GGA-PBEsol run on CaF2-type PtGa2 finished: volume per atom = 17.3 Å³/atom; vs expt.: volume = 17.21 Å³/atom (diffraction)
PBE0 run on monoclinic NaMnO2 finished: net spin moment = 0.00 μB per atom
r2SCAN meta-GGA run on Na3Ca3GaP4 [P63mc] finished: volume per atom = 23.1 Å³/atom; vs expt.: volume = 23.31 Å³/atom (200 K, diffraction)
r²SCAN+U run on PbSbO2Cl [Cmcm] finished: density ρ = 6.93 g/cm^3, energy relative to competing phases = -56 meV atom⁻¹; vs expt.: density = 7.02 g/cm³ (nadorite, single crystal, measured specific gravity)
r²SCAN, against HSE06's band edges run on beta-Ga2O3 [C2/m], magnesium substituting for gallium finished: acceptor ionization energy = 1.30 eV, deepest defect transition level, from the nearer of the VBM and CBM = 1.30 eV
DFT-LDA run on Fe2RuZn [Fm-3m] finished: DOS near EF (about ±0.2 eV) = 1.371 states/eV per atom, mean Fermi velocity ⟨vF⟩ = 1.739 10⁵ m/s, degree of spin polarisation around EF = -30.13 %, largest on-site spin moment = 2.310 Bohr magnetons
HSE06+D3 run on MoSe2 [P-6m2] finished: formation energy per atom = -0.71 eV/atom; vs expt.: MoSe2 (P63/mmc): formation enthalpy = -234.4 kJ/mol (298 K, fluorine combustion calorimetry)
optB86b-vdW run on PbBi2Po2Te2 [R-3m] finished: density ρ = 8.71 g/cm^3, energy relative to competing phases = -18 meV atom⁻¹
GGA-PBE run on Ce2PtIn8 [P4/mmm] finished: net spin moment = 0.00 μB per atom
DFT-LDA run on CaSn [Cmcm], (010) face, thickness t = 11.3 Å finished: DOS near EF (about ±0.2 eV) = 0.470 states/eV per atom
r2SCAN meta-GGA run on ordered Cd0.5Zn0.5Te [P-4m2] finished: volume per atom = 31.6 Å³/atom
PBE (216 sites) run on NV⁻ in 3C-SiC with back Sn at (+2, +0.6, 0)% strain finished: axial zero-field splitting = 839.4 MHz, rhombic zero-field splitting parameter E = 59.0 MHz
r2SCAN meta-GGA run on Gd3PdAl5 [P-62m] finished: density ρ = 6.25 g/cm^3, energy relative to competing phases = 16 meV atom⁻¹, E_coh = 4.44 eV/atom, density of states at the Fermi level = 0.30 per eV per atom
PET-OMAD-S (machine-learned potential) run on SrCd2Si2 [I4/mmm] finished: K0 = 60 GPa
r2SCAN meta-GGA run on LiFePd2 [P4/mmm] finished: formation energy per atom = -0.26 eV/atom
r2SCAN meta-GGA run on Co3SnGeS2 [R-3m] finished: modulus of elasticity in shear = 65 GPa, Young's modulus E = 165 GPa
r2SCAN meta-GGA run on KAlF4 [Pnma] finished: volume per atom = 14.8 Å³/atom; vs expt.: volume = 14.95 Å³/atom (293 K, diffraction)
r2SCAN meta-GGA run on Li3Pd2 [R-3m] finished: ρph(300 K) along the best-conducting direction (r2SCAN) = 2.49 μΩ cm, resistivity ratio of the least conductive to the most conductive direction at the r2SCAN level = 6.64, r2SCAN electron-phonon resistivity at 77 K in the Ziman approximation = 0.46 μΩ cm, phonon-limited temperature coefficient of resistivity α (r2SCAN, 300 K) = 0.391 % per K, electron transport lifetime τtr at 300 K (Drude model, r2SCAN) = 38.2 fs, unscreened plasma frequency ωp from the r²SCAN functional = 6.07 eV
GW (G0W0@LDA) run on oldhamite (CaS), +1.6% (111) biaxial strain, out-of-plane dimension fixed finished: computed E_gap = 4.15 eV; vs expt.: unstrained CaS (Fm-3m): band gap = 4.41 eV
GGA-PBEsol run on Ni2B [I4/mcm], (101) surface, 8.1 Å film (remark: doubtful: it includes the strain energy of another functional's geometry) finished: surface energy σ = 2.68 J m-2
GGA-PBEsol run on wurtzite CuCl [P63mc] finished: lattice parameter a = 3.719 angstrom, lattice constant c = 6.193 angstrom, density ρ = 4.431 g/cm^3, average nearest-neighbor distance = 2.275 angstrom; vs expt.: a = 3.91, c = 6.42 Å (wurtzite, high-temperature phase); CuCl (γ, zincblende, F-43m): density = 4.14 g/cm³
r2SCAN meta-GGA run on Li8HfO6 [R-3] finished: computed E_gap = 6.04 eV
GGA-PBEsol run on ilmenite-type MgSnO3 [R-3] (remark: without LO-TO splitting) finished: highest Γ-point phonon frequency = 615 1/cm
DFT-LDA run on ZrS2, 2D sheet, bilayer, 180° twist, S on top of S finished: interlayer binding energy Eb of the two sheets = 0.165 J m-2